DFT results

| Formula | Space group | System | Functional | Remark | Result | experimental value |
|---|---|---|---|---|---|---|
| Mn4Bi2N | I41/amd | - | r²SCAN | - | mass per unit volume 7.25 g cm⁻³; energy above the lowest-energy combination of other phases 279 meV atom⁻¹; energy of cohesion 3.14 eV per atom; total density of states (TDOS) at E_F 0.33 per eV per atom | - |
| Li2ClF3 | C2/m | - | r2SCAN+rVV10 | - | pressure coefficient of the mean refractive index 8.52 10⁻³ per GPa; maximum acousto-optical figure of merit n⁶p²/(ρv³) for longitudinal sound waves 4.39 10⁻¹⁵ s³/kg; maximum n⁷p²/(ρv) for Brillouin scattering 521.9 10⁻⁹ m² s/kg | - |
| LiMn2FeO4 | I-42m | - | r2SCAN+U | - | magnetic moment per atom 0.62 μB per atom | - |
| rutile MgF2 | P42/mnm | - | HSE06 | - | calculated minimum direct energy gap 9.332 eV | band gap = 12.4 eV (reflectance) |
| scheelite-type strontium molybdate | - | - | r²SCAN | - | mass per unit volume 4.69 g cm⁻³; energy above the lowest-energy combination of other phases -256 meV atom⁻¹; energy of cohesion 5.90 eV per atom | density = 4.662 g/cm³ (298 K) |
| cubic zirconium monoxide | - | - | revPBE | - | electronic density of states near the Fermi level (within about 0.2 eV) 0.483 states/eV per atom | - |
| Sc3AlN4 | P-43m | - | HSE06 | - | calculated maximum gap around the Fermi energy 3.686 eV; calculated energy of the lowest unoccupied state relative to the highest occupied state 3.686 eV | - |
| HfSiC2 | R3m | (0001) biaxial strain, ε = -1.2% | r²SCAN | doubtful | m_h* (harmonic average over directions) 1.246 mₑ | - |
| Na2TlSbTe4 | I-42m | - | r2SCAN+rVV10 | - | mass per unit volume 5.61 g cm⁻³; energy of cohesion 2.68 eV per atom | - |
| TiWN | P3m1 | - | MACE-MPA-0 (machine-learned potential) | - | ΔH_f -0.81 eV per atom | - |
| MoZn9 | P-3m1 | - | PBEsol, Reuss's bound at 300 K | - | B_R (300 K, PBEsol) 104.3 GPa | - |
| SrAuCd | Pnma | - | r²SCAN | - | mass per unit volume 8.43 g cm⁻³; energy above the lowest-energy combination of other phases -29 meV atom⁻¹; energy of cohesion 2.75 eV per atom; total density of states (TDOS) at E_F 0.51 per eV per atom | - |
| calcite-type cadmium carbonate | - | pressurized to 6 GPa | PBEsol | without LO-TO splitting | highest phonon wavenumber at q = 0 (without LO–TO splitting) 1425 cm^-1 | CdCO3 (R-3c) at ambient pressure: highest zone-centre phonon = 1393 cm⁻¹ (powder, Raman at ambient conditions) |
| zinc telluride | F-43m | pressurized to 1 GPa | PBEsol | - | cell parameter a 6.031 Å; mass per unit volume 5.843 g cm⁻³; average nearest-neighbour interatomic distance 2.611 Å; shortest bond length from Zn to its first coordination sphere 2.611 Å; maximum distance from Zn to its first-shell neighbors 2.611 Å; ΔV/V -1.843 % | ZnTe (zincblende, F-43m) at ambient pressure: a = 6.082 Å (298 K), density = 5.6 g/cm³ (300 K) |
| AlBP2 | P-4m2 | - | PBEsol | - | lowest optical phonon frequency at Γ (imaginary shown as negative) 178.4 cm^-1; lattice thermal conductivity at 300 K, averaged over x, y and z 88.42 W/m-K; phonon thermal conductivity perpendicular to the c-axis at 300 K 95.49 W/m-K; lattice contribution to the c-axis thermal conductivity at 300 K 74.28 W/m-K; isotopically pure lattice thermal conductivity κ_pure at 300 K, averaged over x, y and z 89.68 W/m-K | - |
| α-ErAlB4 | - | - | BEEF-vdW | - | mass per unit volume 6.55 g cm⁻³; total density of states (TDOS) at E_F 0.10 per eV per atom | - |
| LiSr4N2F3 | C2/m | - | r²SCAN | - | mass per unit volume 4.06 g cm⁻³; energy above the lowest-energy combination of other phases 15 meV atom⁻¹; energy of cohesion 4.37 eV per atom | - |
| rock-salt lanthanum monosulfide | Fm-3m | - | r²SCAN | - | bulk resistivity at room temperature 18.2 μΩ·cm | resistivity = 25 μΩ cm (295 K) |
| Li2PdO3 | C2/m | - | HSE06 | - | calculated E_g 3.23 eV | band gap = 2.29 eV (UV-vis diffuse reflectance) |
| LiTlO2 | Fd-3m | - | HSE06 | - | calculated lowest direct bandgap 2.12 eV | - |
| magnesium telluride | F-43m | - | PBEsol | - | highest phonon frequency at q = 0 for the cell used in the calculation 280.7 cm^-1; Poisson's ratio from the Hill-averaged bulk and shear moduli 0.356; longitudinal sound velocity v_l (polycrystalline) 3.714 km s⁻¹; transverse sound velocity v_t of the polycrystalline aggregate 1.758 km s⁻¹; θ_D from elastic constants 182.9 K | - |
| Na2ZnGeS4 | Pc | - | r²SCAN | - | high-frequency dielectric constant ε_∞ (r2SCAN) 4.26 | - |
| copper oxychloride | P2_1/m | - | a test of r2SCAN+rVV10's magnetic order (no splitting calculated) | - | mean altermagnetic spin-splitting energy calculated with the HSE06 hybrid functional 0.000 eV | - |
| ZrSe3 | P21/m | - | the learned potential PET-MAD, at its own relaxed structure and not DFT's | - | volume after relaxation with a machine learning potential 28.21 A^3/atom; formation energy from a machine learning potential at its own optimized geometries -1.176 eV per atom; energy relative to competing phases from a machine-learning potential at its own optimized geometries 68 meV atom⁻¹ | volume = 23.89 Å³/atom (diffraction) |
| Mn2NiAuAs2 | P-4m2 | - | r²SCAN | - | ΔH_f -0.29 eV per atom | - |
| Si3C2Ge (1 1 0) | C222_1 | t_film = 13.6 Å | PW91 | - | valence band maximum below the vacuum level 4.78 eV | - |
| LiCuTe2 | Pmm2 | - | r2SCAN+rVV10 | - | mean atomic volume 23.4 A^3/atom | - |
| Li4WO5 | I4 | - | r2SCANh | - | ΔH_f -2.35 eV per atom | - |
| ScOCl | Cmcm | - | r²SCAN | - | frequency of the highest optical mode at q = 0 neglecting LO–TO splitting 585 cm^-1; Raman shift of the strongest line from 120 to 400 cm⁻¹ 198 cm^-1; Raman efficiency of the most intense line between 120 and 400 cm⁻¹ 119.9 10⁻⁹ per cm and steradian; combined scattering efficiency of all Raman peaks from 120 to 400 cm⁻¹ (longitudinal optical phonons omitted) 267.2 10⁻⁹ per cm and steradian; integrated intensity of the strongest Raman peak between 120 and 400 cm⁻¹ relative to the whole spectrum 31 % | - |
| FeVSiO5 | C2/c | - | r2SCAN+U | - | calculated lowest direct bandgap 0.77 eV | - |
| TiNiGe half-Heusler | - | - | PET-OMat-S (machine-learned potential) | - | bulk elastic modulus 145 GPa | - |
| TiCoB | Pnma | - | r²SCAN | - | ΔH_f -0.62 eV per atom | - |